- MnKRb2H6 (space group Fm-3m, #225): r2SCAN meta-GGA magnetic moment 0.20 μB/atom
- RuFeBa4O8 (space group Cmmm, #65): r2SCAN+U magnetic moment 0.00 μB/atom
- TaSr2N3 (space group C2/c, #15), substitutional sulfur impurity at the nitrogen site (S(N)), 8f (0.17, 0.34, 0.37), growth conditions giving the lowest defect formation energy: r2SCAN with HSE06 band edges defect formation energy of the 0 charge state for E_F at the valence band edge 2.16 eV, defect formation energy of the -1 charge state for E_F at the valence band edge 5.11 eV, defect formation energy of the -2 charge state for E_F at the valence band edge 8.42 eV
- B2 HfRu (space group Pm-3m): rev-vdW-DF2 formation enthalpy -0.79 eV/atom; vs expt.: formation enthalpy -183.6 kJ/mol (calorimetry)
- Ba7As4O (space group C2/m, #12): r2SCAN+rVV10 hydrostatic pressure coefficient of the energy gap -46.8 meV/GPa, calculated band gap volume deformation potential 1.35 eV, calculated direct-gap volume deformation potential a_V 1.49 eV, bulk modulus under hydrostatic loading 28.7 GPa
- K2Ag2PbF6 (space group C2/m): r2SCAN shifted to the HSE06 gap refractive index at 589 nm for light polarized along b 1.66, principal refractive index at 589 nm (axis inclined 31° to c) 1.68, 589 nm refractive index along an indicatrix axis inclined at 57° to a 1.69
- YbRhB4 (space group Pbam): r2SCAN meta-GGA interband contribution to ε_2 at 0.5 eV 53, interband contribution to ε_2 at 0.75 eV 37, interband contribution to ε_2 at 1 eV 30, interband contribution to ε_2 at 1.25 eV 21, interband contribution to ε_2 at 1.5 eV 15, interband contribution to ε_2 at 2 eV 17
- Ta2La3P2N4 (space group I4/mmm, #139): r2SCAN meta-GGA interband contribution to ε_2 at 0.5 eV 1.3, interband contribution to ε_2 at 0.75 eV 0.89, interband contribution to ε_2 at 1 eV 1.1, interband contribution to ε_2 at 1.25 eV 2.8, interband contribution to ε_2 at 1.5 eV 4.5, interband contribution to ε_2 at 2 eV 8.0